According to HSE, ceria (cerium(IV) oxide) in Fm-3m (+1.5% shear strain between [001] and [110]) has a computed direct gap Eg,dir of 3.645 eV. In the lab, unstrained CeO2 (cubic fluorite, Fm-3m) shows a smallest direct gap of 3.27 eV (powder, UV-vis absorption).
According to HSE, Sr3GeO5 in P-43m (at 10 GPa) has a computed direct gap Eg,dir of 4.089 eV.